Computed values

r2SCAN run on orthorhombic SrLaPdPt (space group Amm2, orthorhombic) finished: quadrupole coupling size (La) = 29.9 MHz, highest NQR line (La) = 6.30 MHz, field gradient Vzz (Pd) = 6.41 ×10²¹ V/m², field gradient's asymmetry (Pd) = 0.81, quadrupole coupling size (Pd) = 102 MHz, highest NQR line (Pd) = 27.9 MHz
r2SCAN run on LaScRh2Ga2 (space group P-3m1), (0001) surface, ending in half a plane of La over Ga finished: work function = 1.8 eV
HSE06 run on tetragonal Rb2AgCaF6 (space group P4/mmm, tetragonal) finished: calculated band gap = 0.0 eV
r²SCAN+rVV10 run on PbBi2Te2Se2 (space group R-3m) finished: electron density of states mass = 0.15 m_e, effective density of conduction states at 300 K = 1.4e+18 per cm³, distance to the next conduction band = 0.77 eV, hole mass = 0.24 m_e, hole density of states mass = 0.22 m_e, effective density of valence states at 300 K = 2.6e+18 per cm³
r2SCAN run on tetragonal TlAlF4 (space group P4/mmm, tetragonal) finished: energy above hull = 7 meV/atom, cohesive energy = 4.79 eV/atom, density = 6.08 g/cm³, formation energy with spin-orbit coupling = -3.222 eV/atom [measured: density 6.09 g/cm³ (tetragonal)]
r2SCAN run on tetragonal BaCo2GeP (space group I4mm, tetragonal) finished: calculated band gap = 0.0 eV
r2SCAN run on tetragonal Sc2TiRh5Si2 (space group P4/mbm, tetragonal) finished: nearest neighbours (Rh–Si) = 2.38 Å, nearest neighbours (Sc–Si) = 2.67 Å, nearest neighbours (Ti–Rh) = 2.69 Å
HSE06 run on D022 ZrAl3 finished: formation energy = -0.5 eV/atom [measured: ZrAl3 (D023 tetragonal (tI16), I4/mmm): formation enthalpy -206.4 kJ/mol, or -0.5348 eV/atom (298 K, solution calorimetry in liquid Al)]
HSE06 run on gamma-In2Se3 finished: calculated least direct gap = 1.95 eV, calculated band gap with spin-orbit coupling = 1.87 eV [measured: band gap 1.81 eV (γ), band gap 2.0 eV (γ, approximate)]
r²SCAN+rVV10 run on orthorhombic CuSe finished: interband ε2 (3 eV) = 3.6, interband ε2 (5 eV) = 7.5
HSE06+D3 run on rhombohedral LiAl(TeO3)2 (space group R3, rhombohedral) finished: calculated least direct gap = 4.83 eV, density = 4.83 g/cm³, energy above competing phases = 62 meV/atom
r2SCAN run on rhombohedral Zr4RhCu3 (space group R-3m, rhombohedral) finished: interband ε2 (3 eV) = 8.2, interband ε2 (5 eV) = 10
G0W0@r²SCAN run on monoclinic LiCuSc2Se4 (space group Pm, monoclinic), start: r²SCAN finished: least direct gap by G0W0 from r2SCAN = 2.12 eV, excess of the least direct gap over the band gap by G0W0 from r2SCAN = 0.26 eV
r²SCAN+U run on monoclinic Na2MnGeO4 (space group Pc, monoclinic) finished: electron effective mass = 0.42 m_e
r²SCAN+rVV10 run on KAgCu2Cl4 (space group I222) finished: mean Bader charge (K) = 0.86 e, mean Bader charge (Ag) = 0.58 e, mean Bader charge (Cu) = 0.56 e, mean Bader charge (Cl) = -0.64 e
r2SCAN run on Sm3AuO6 (space group P-1) finished: electron Frohlich coupling = 4.29, electron polaron binding = 222 meV, mean longitudinal polar phonon = 49 meV
HSE06 run on triclinic Sm3Os2O10 (space group P-1, triclinic) (remark: 4f levels left out) finished: calculated least direct gap = 0.31 eV
r2SCAN run on Sc6OsO12 (space group R-3) finished: formation energy = -3.3 eV/atom
r²SCAN+U run on cubic NaBaFeAmO6 (space group F-43m, cubic) finished: site moments (Fe) = 3.80 μB, site moments (Am) = 3.54 μB
r²SCAN+rVV10 run on orthorhombic SrSn2Te4 (space group Cmcm, orthorhombic) finished: states at Fermi level with spin-orbit coupling = 0.05 per eV per atom
r2SCAN run on CdSb-type ZnSb finished: volume = 24 Å³/atom [measured: volume 24.41 Å³/atom (diffraction)]
r²SCAN+U run on orthorhombic perovskite YCoO3 finished: hole mass (along a) = 4.9 m_e, hole mass (along b) = 5.7 m_e, hole mass (along c) = 9.0 m_e
r2SCAN run on Sc9Sn3N2 (space group P-3m1) finished: bulk modulus = 96 GPa
HSE06 run on orthorhombic BaNb2O6 (space group Pmma, orthorhombic) finished: volume = 14 Å³/atom [measured: BaNb2O6 (P21/c): volume 13.86 Å³/atom (diffraction)]
Stillinger-Weber (force field) run on rhombohedral ordered Cd0.75Hg0.25Se (space group R3m, rhombohedral) finished: lowest optical phonon at the zone centre (negative if imaginary) = 40.79 cm⁻¹
r²SCAN+rVV10 run on Y6Au2TeSe3 (space group C2/m) finished: absorption of a small sphere in water (400 to 700 nm) = 25 μm²/μm³, absorption of a small sphere in water (700 to 1350 nm) = 9.7 μm²/μm³
HSE06 run on tetragonal CaTi2Pt2 (space group I4/mmm, tetragonal) finished: formation energy = -0.9 eV/atom
r²SCAN with HSE06 band edges run on monoclinic BaAg2PdF6 (space group C2/m, monoclinic), strontium replacing silver (Sr_Ag) (remark: further charges may be stable) finished: unpaired electrons (charge +1) = 0.00, unpaired electrons (charge 0) = 1
HSE06 run on stannite Cu2HgGeS4 (space group I-42m, tetragonal), S 2p3/2 photoelectron line finished: binding energy from the valence band top = 161.37 eV
PBEsol run on (0 1 0) orthorhombic ordered BaSn0.5Ge0.5 surface (space group Amm2, orthorhombic), 7.7 Å slab finished: density of states within about 0.2 eV of the Fermi level = 1.028 states/eV per atom
r²SCAN+rVV10 on a learned potential's paths run on orthorhombic RbLiThS3 (space group Cmcm, orthorhombic), diffusion of interstitial lithium, ion charge: 1, path: the easiest that leads in all three directions finished: migration barrier in all three directions = 1.32 eV
r2SCAN run on Nd3Ni13B2 (space group P6/mmm) finished: permittivity at 633 nm (ε1) = -6.7, permittivity at 633 nm (ε2) = 26